DFT results

| crystal | space group | case | measured | functional | remark | result |
|---|---|---|---|---|---|---|
| B2 RhGa | - | - | formation enthalpy -146.4 kJ/mol, or -0.7587 eV/atom (powder, high-temperature direct synthesis calorimetry) | MS2 | - | formation energy -0.73 eV/atom |
| C11H19Cl2FeN2PS | P-1 | - | - | r2SCAN+rVV10 shifted to the HSE06 gap | - | refractive index at 589 nm (at 37° from c) 1.62; refractive index at 589 nm (at 43° from b) 1.72; refractive index at 589 nm (at 39° from a) 1.76 |
| rhombohedral LiNGeO | R-3 | - | - | mBJ | - | calculated smallest direct gap 3.110 eV |
| Fd-3m Ge(110) on Pnma YScO3(001) | - | - | - | r2SCAN+rVV10 with HSE06 band edges | - | valence offset (film less substrate) 3.38 eV; conduction offset (film less substrate) -2.25 eV |
| monoclinic BaCaSiS₄(001) surface | P2₁/m | Ba termination above S, from the bulk band edges | - | HSE06 | - | surface ionization energy 4.00 eV |
| tetragonal LiMg₂Pt₅ | I4/mmm | - | - | r²SCAN | - | states at Fermi level with spin-orbit coupling 0.49 per eV per atom; cohesive energy with spin-orbit coupling 4.52 eV/atom |
| orthorhombic LaNiCuAl₅ | Imm2 | - | - | r²SCAN | - | mean Bader basin volume (La) 22.5 Å³; mean Bader basin volume (Ni) 28.5 Å³; mean Bader basin volume (Cu) 26.6 Å³; mean Bader basin volume (Al) 12.1 Å³ |
| tetragonal LaBi₂O₄Se | P4/mmm | - | - | r²SCAN | - | mean spins with what they induce (Se) 1 μB |
| AgInSe2 | R-3m | -1% uniaxial strain along [11-20] | - | PBEsol | - | density of states within about 0.2 eV of the Fermi level 0.370 states/eV per atom; mean Fermi velocity 4.709 10⁵ m/s; energy relative to the unstrained cell 0.511 meV/atom; uniaxial stress, positive in tension -0.706 GPa |
| orthorhombic Cd₃ZnO₄ | Pmn2₁ | n-type carriers | - | r2SCAN + spin-orbit coupling | The undoped crystal's own electrons and holes change the coefficient by 10 μV/K or more up to 10¹⁸ per cm³ at 600 K and up to 10¹⁹ at 900 K, and the second set's often at heavier doping and lower temperature too. Those values hang on the gap, and on giving electrons and holes the same relaxation time. r2SCAN usually makes a gap too narrow. HSE06 gives these bands a gap of 1.29 eV | Seebeck coefficient at 600 K (doping 1e+18 per cm³) -190 μV/K; Seebeck coefficient at 600 K (doping 1e+19 per cm³) -126 μV/K; Seebeck coefficient at 600 K (doping 1e+20 per cm³) -50 μV/K |
| rhombohedral Sc₂AlVO₆ | R3 | - | - | r2SCAN+U | - | rms displacement along one axis at 298 K (Sc) 0.066 Å; rms displacement along one axis at 298 K (Al) 0.063 Å; rms displacement along one axis at 298 K (V) 0.059 Å; rms displacement along one axis at 298 K (O) 0.072 Å |
| orthorhombic BaCaZnAs₂ | Cmc2₁ | - | - | r2SCAN+rVV10 | - | electron effective mass 0.33 m_e |
| amorphous C76H24 at 2.352 g/cm³ | - | - | - | r2SCAN+rVV10 | a learned potential made the glass | Young's modulus 306 GPa; mean coordination 3.36; mean bond length 1.478 Å; formation energy 0.374 eV/atom; pressure 8.7 GPa |
| monoclinic YMnF₅ | C2/c | - | - | r2SCAN+U | - | volume 15.5 Å³/atom |
| sillimanite (Al2SiO5) | Pnma | Ge substituting for Al (6-fold site), 1 in 8 | undoped Al2SiO5 (Pnma): band gap 9.1 eV (single crystal, XPS valence edge plus core-level electron energy loss onset) | HSE06 | doubtful: a missing or small moment may come from starting with too little spin, or none | calculated widest gap near the Fermi level 4.246 eV; calculated gap between filled and empty levels 0.000 eV; net spin moment of the cell 0.000 μB; largest spin moment on one atom 0.000 μB |
| SrPd2As2 | I4/mmm | on the lattice of SrCo2As2 | - | PBEsol | - | lowest optical phonon at the zone centre (negative if imaginary) 80.31 cm⁻¹ |
| orthorhombic Au₅Zn₂In | Cmmm | - | - | r²SCAN | - | states at the Fermi level 0.22 per eV per atom |
| orthorhombic BaLaRh₂In₄ | Amm2 | - | - | r²SCAN | - | bulk modulus 63 GPa |
| Th2S5 | Pbcn | S vacancy, site 8d at 0.1 0.4 0.15 | - | r2SCAN with HSE06 band edges | further charges may be stable | transition level above valence band (+2/0) 0.30 eV; transition level below conduction band (+2/0) 2.43 eV |
| orthorhombic ZrSi₂ (010)/rhombohedral KPrO₂ (10-14) stack | - | - | - | r2SCAN+rVV10 with HSE06 band edges | this method failed a lab check: a barrier's change between two metals on one substrate; 4f levels left out | electron barrier 1.10 eV; hole barrier 3.92 eV |
| orthorhombic InAl₂P₃(100) surface | Imm2 | - | - | r²SCAN | - | surface ionization energy 5.82 eV |
| rhombohedral SrLa₂SnO₆ | R3 | at 4 GPa | - | PBEsol | without LO-TO splitting | highest zone-center phonon 610 cm-1 |
| 27H-SiC | - | +1% biaxial strain in the (0001) plane | unstrained SiC (6H, P63mc): band gap 3.0 eV (indirect) | GFN1-xTB (tight binding) | - | calculated band gap 2.23 eV |
| monoclinic LiVTiSe₄(010) surface | Cm | 3.5 Å film | - | PBEsol+DMFT | - | calculated band gap 0.00 eV |